Simulation summary

Within r²SCAN+rVV10, NaErCl<sub>4</sub> (P2/c, #13) is found to have a ΔE<sub>f</sub> of -2.51 eV/atom.
rock-salt ZrN (Fm-3m) (-1% biaxial strain in the (001) plane) was studied in PBE, where its ρλ perpendicular to the c-axis equals 6.588 10⁻¹⁶ Ω m², its ρλ along the c-axis equals 6.734 10⁻¹⁶ Ω m², its E(ε) − E(0) equals 4.836 meV atom⁻¹ and its average in-plane stress (tensile positive) equals -6.355 GPa.
Within AM05, Al (Fm-3m) (-0.8% biaxial strain in the (111) plane) is found to have a density of states within about 0.2 eV of the Fermi energy of 0.387 states/eV per atom, a Fermi-surface average of v<sub>F</sub> of 14.90 10⁵ m/s, an orientationally averaged unscreened plasma frequency of 12.37 eV, an unscreened plasma energy in the basal plane of 12.28 eV, an ω<sub>p</sub> ∥ c of 12.56 eV and a ⟨ρλ⟩ (orientational average) of 5.077 10⁻¹⁶ Ω m². Experimentally, unstrained Al (Fm-3m) has a plasma energy of 15.1 eV (Drude plasma energy), a plasma energy of 14.76 eV (Drude fit to measurements, epsilon infinity taken as 1) and a product of resistivity and mean free path of 7.6 10⁻¹⁶ Ω m² (single crystal, by Fuchs' model, residual resistivity against thickness).
Li5InB4 (P2/m) was studied in PBEsol with the coupling to phonons, where its electronic specific heat coefficient γ equals 7.49 mJ/(mol K²).
Li<sub>6</sub>PdPt<sub>2</sub> (P6/mmm, #191) was studied in r²SCAN+rVV10, where its ΔE<sub>f</sub> equals -0.44 eV/atom.
KTiIO<sub>6</sub> (P312, #149) was studied in PBE, where its ΔE<sub>f</sub> equals -1.50 eV/atom.
Ti<sub>2</sub>CuGa (P4/mmm, #123) (constrained to the Ti<sub>2</sub>CuAl lattice) was studied in PBEsol, where its ρλ along the c-axis equals 17.64 10⁻¹⁶ Ω m².
Au2GaAl3 (Pn-3m) was studied in r²SCAN, where its smallest eigenvalue of the plasma frequency tensor equals 7.48 eV, its flat-surface solar absorptance equals 30 %, its Q<sub>LSP</sub> (−ε′/ε″) at 633 nm equals 0.79, its 633 nm reflectivity equals 53 %, its light transmittance τ<sub>v</sub> of a layer of thickness 10 nm under daylight illumination equals 52 % and its difference in %R between polarizations (λ = 633 nm) equals 0 points.
Within LDA, zinc-blende beryllium sulfide (F-43m, #216) is found to have an atomic volume of 13.9 Å³ per atom.
silver indium selenide (R-3m, #166) was studied in r²SCAN+rVV10, where its B<sub>0</sub> equals 72 GPa. When AgInSe2 (chalcopyrite, I-42d) is measured, the bulk modulus is 42 GPa.
BaTl<sub>7</sub>Pb (I4mm, #107) was studied in r²SCAN, where its atomic volume equals 32.5 Å³ per atom.
Within r²SCAN, AgAl<sub>3</sub> (I4/mmm, #139) is found to have a resistivity ρ at 300 K of 5.9 micro-ohm cm.
copper(II) bromide (C2/m, #12) was studied in r²SCAN, where its theoretical minimum direct band gap equals 0.96 eV.
Within r²SCAN, NaIn<sub>3</sub>O<sub>2</sub>F<sub>6</sub> (P-3m1, #164) is found to have a ΔE<sub>f</sub> of -2.54 eV/atom.
Within r²SCAN+D4, Br2Cl (C2) is found to have an atomic volume of 31.4 Å³ per atom.
LiPtBe2 (F-43m) was studied in r²SCAN, where its ΔE<sub>f</sub> equals -0.35 eV/atom.
Within r²SCAN+U, NaFeGe2O6 (C2/c) is found to have a density of 4.51 g/cc and a decomposition energy (negative if stable) of -25 meV atom⁻¹.
YBi2 (C2/m) was studied in r²SCAN+rVV10, where its density equals 9.55 g/cc, its decomposition energy (negative if stable) equals 102 meV atom⁻¹, its cohesive energy E<sub>c</sub> equals 3.80 eV/atom and its N(E<sub>F</sub>) equals 0.36 per eV per atom.
LiCo<sub>2</sub>Se<sub>2</sub> (Cmcm, #63) was studied in r²SCAN, where its atomic volume equals 17.9 Å³ per atom.
Within PBE, GaAlN2 (R3m) is found to have a theoretical lowest direct band-gap energy E<sub>dir</sub> of 2.692 eV.
A 2D sheet of ordered Sn<sub>0.75</sub>Ge<sub>0.25</sub>Se<sub>2</sub> (P-3m1, #164) (number of layers: 1) was studied in PET-OMat-S+D3(BJ) (machine-learned potential), where its cleavage energy E<sub>cl</sub> equals 0.37 J m⁻².
Within r²SCAN+rVV10, Rb<sub>2</sub>AuInI<sub>6</sub> (C2/m, #12) is found to have a net magnetic moment μ of 0.00 μ_B/atom.
Within r²SCAN, Ce<sub>2</sub>N<sub>2</sub>Te (I4/mmm, #139) is found to have a ΔE<sub>f</sub> of -1.79 eV/atom.
Within PBE, Sr<sub>2</sub>ZnN<sub>2</sub> (I4/mmm, #139) ((001)-plane biaxial strain: +2.25%) (remark: doubtful) is found to have a hole effective mass (harmonic mean over directions) of 0.813 m_0.
Within r²SCAN, TiFeCoGe (R-3m) is found to have a largest local moment of 1.37 Bohr magnetons, a magnetisation μ<sub>0M</sub> of 0.00 T, a magnitude of the spin polarisation of the Fermi-level density of states of 0.0 % and an E(lowest non-FM order) − E(FM) of -24 meV per magnetic atom.
Within PBE, FeBe2H6 (Fm-3m) is found to have a density of 2.82 g/cc, a decomposition energy (negative if stable) of 197 meV atom⁻¹ and a cohesive energy E<sub>c</sub> of 2.78 eV/atom.
MnB2O4 (C2) was studied in r²SCAN+U, where its density equals 3.97 g/cc.
wurtzite gallium nitride (uniaxial [0001] strain of -1%) was studied in GW (G0W0 from PBE), where its theoretical E<sub>g</sub> equals 3.15 eV. As measured, unstrained GaN (2H, P63mc) has a band gap of 3.44 eV (direct).
Within r²SCAN, of the electrons alone, at long wavelengths, Li<sub>2</sub>TiGeO<sub>5</sub> (Pmn2<sub>1</sub>, #31) is found to have a refractive index of 1.870 and a birefringence Δn of 0.088.
AsBrCl<sub>4</sub> (Pmmn, #59) was studied in r²SCAN+D4, where its ΔE<sub>f</sub> equals -0.55 eV/atom.
Within r²SCAN+rVV10, Cs<sub>4</sub>BeSb<sub>2</sub> (R-3m, #166) is found to have an atomic volume of 49.1 Å³ per atom.
Within r²SCAN, Li<sub>5</sub>ScIr<sub>2</sub> (I-42d, #122) is found to have a density of 6.66 g/cc, a cohesive energy E<sub>c</sub> of 3.46 eV/atom and a N(E<sub>F</sub>) of 0.39 per eV per atom.